DFT results

Li2CrO3 (space group C2/m), u: 7.5, double counting: following, kelvin: 600 / PBEsol+DMFT at 600 K with U = 7.5 eV, paramagnetic / energy gap from paramagnetic DMFT: 0.0 eV / largest long-lived local moment along one axis in paramagnetic DMFT: 2.0 μ_B / largest instantaneous local magnetic moment along one axis from DMFT: 2.31 μ_B
ScP₂ (space group P6/mmm, #191) / r²SCAN+D3(BJ) / average volume per atom: 16.2 Å3/atom
ZnBe₂N₂ (space group I4̄m2, #119) / the RPA on the volume (on PBEsol's orbitals) / volume in the random-phase approximation: 9.29 Å3/atom
cubic double perovskite NaBa₂OsO₆ / DFT-HSE06 / maximum local moment m_max: 0.41 μ_B / magnetization: 0.00 T / energy by which FM order is favored over the best competing order: -4 meV per magnetic atom; vs experiment: net moment = 0.02 μB/atom (in a saturating field, roughly, the net moment of a canted antiferromagnet, at a low temperature, by magnetisation measurements, on a single crystal)
Rb2Sn2Po7 (space group P4/mbm) / r²SCAN+rVV10 / average volume per atom: 42.5 Å3/atom
LaPd6B2 (space group P6/mmm) / DFT-r2SCAN / frequency of the highest optical mode at q = 0 neglecting LO–TO splitting: 596 1/cm / min. optical phonon freq.: 76 1/cm / La vibrational wavenumber (in phase with its own images): 92 1/cm
TlScAlF₇ (space group P1̄, #2), spin polarisation off / r²SCAN+rVV10 / average volume per atom: 13.6 Å3/atom
Ge2SSe (space group Pmn21), -1.5% biaxial strain in the (010) plane / GLLB-SC / computed Eg: 0.90 eV; vs experiment: unstrained Ge2SSe (alloy, Pnma): band gap = 1.28 eV (optical absorption)
SmVO₄ (space group P6₂22, #180) / DFT-r2SCAN / average volume per atom: 16.6 Å3/atom; vs experiment: SmVO4 (I41/amd): volume = 13.89 Å³/atom (diffraction)
rutile SnO₂ (space group P4₂/mnm, #136) / DFT-r2SCAN / average volume per atom: 12.1 Å3/atom; vs experiment: volume = 11.91 Å³/atom (diffraction)
TiWC₂ (space group P6₃/mmc, #194) / DFT-PBEsol / e-ph-limited resistivity at 300 K, minimised over current direction: 26.97 μΩ cm / electrical resistivity anisotropy ratio (max/min): 1.38 / line resistivity at 8 nm linewidth and 300 K (square cross-section): 78.6 μΩ cm
LiMgMn₂S₄ (space group Pc, #7) / DFT-r2SCAN / average volume per atom: 21.4 Å3/atom
K₃CoO₂(O₂) (space group Pmma, #51) / r²SCAN+U / crystallographic density Dx: 2.57 g/cm³ / energy above the lowest-energy combination of other phases: 206 meV per atom / density of states at the Fermi level: 0.14 per eV per atom
rock-salt KF, pressure: 10 GPa / PET-OMAD-S (machine-learned potential) (remark: without LO-TO splitting) / highest-frequency Γ mode without LO–TO splitting: 279 1/cm; vs experiment: KF (Fm-3m) at ambient pressure: highest zone-centre phonon = 185.8 cm⁻¹
Ca₂Zn (space group Pnma, #62) / r²SCAN+rVV10 / computed Eg: 0.00 eV
HfCuGa (space group P6₃/mmc, #194) / DFT-r2SCAN / crystallographic density Dx: 10.80 g/cm³ / atomisation energy per atom: 4.79 eV/atom / density of states at the Fermi level: 0.62 per eV per atom
Na2CrO4 (space group Fd-3m) / DFT-r2SCAN / crystallographic density Dx: 3.13 g/cm³ / energy above the lowest-energy combination of other phases: 29 meV per atom / atomisation energy per atom: 4.46 eV/atom; vs experiment: Na2CrO4 (Cmcm): cohesive energy = 2950.1 kJ/mol (298 K); Na2CrO4 (orthorhombic, Cmcm): density = 2.723 g/cm³ (298 K)
Rb₂AuBr (space group Fm3̄m, #225) / r²SCAN+rVV10 / total magnetic moment per atom: 0.00 μ_B/atom
HfReS₃Se (space group P3m1, #156), +4.5% shear deformation between [11̄00] and [0001] / rev-vdW-DF2 / computed Eg: 0.00 eV
SrPtAl (space group P4/nmm, #129) / anisotropic Eliashberg theory in r²SCAN / r2SCAN superconducting critical temperature from the anisotropic Eliashberg equations: 0.3 K
HgZnS₂ (space group Cm, #8) / DFT (LDA) / directionally averaged hole effective mass (harmonic mean): 0.239 m_e
CaCN2 (space group R-3m) / DFT-r2SCAN / average volume per atom: 14.5 Å3/atom; vs experiment: volume = 14.54 Å³/atom (diffraction)
Ti3Cu2As4 (space group R-3m) / DFT-r2SCAN / crystallographic density Dx: 6.36 g/cm³ / atomisation energy per atom: 4.34 eV/atom / density of states at the Fermi level: 0.455 per eV per atom
TaAl3 (space group I4/mmm), on the lattice of VAl3 / DFT-PBEsol / DOS within ~0.2 eV of EF: 0.134 states/eV per atom